PBEsol on HSE06 bands + spin-orbit coupling gives rhombohedral BInPSb (R3m) (-1.5% biaxial strain in the (0001) plane) a μn (directional avg., T = 300 K) of 258.0 cm² V⁻¹ s⁻¹, a directionally averaged electron mobility in the plane of the applied strain at T = 300 K of 211.5 cm² V⁻¹ s⁻¹, a μe at 300 K (⊥ strained plane) of 350.9 cm² V⁻¹ s⁻¹, a μp at 300 K (isotropic average) of 909.1 cm² V⁻¹ s⁻¹, a μh (strain-plane average, 300 K) of 1190 cm² V⁻¹ s⁻¹ and a hole mobility μ⊥ at 300 K (perpendicular to the strain plane) of 346.7 cm² V⁻¹ s⁻¹.

In the lab, CaCd2Sb2 (P-3m1) shows a volume of 28.44 Å³/atom (diffraction). PET-OMAD-S (machine-learned potential) gives trigonal CaCd₂Sb₂ (P-3m1) an average volume per atom of 27.8 Å³ per atom.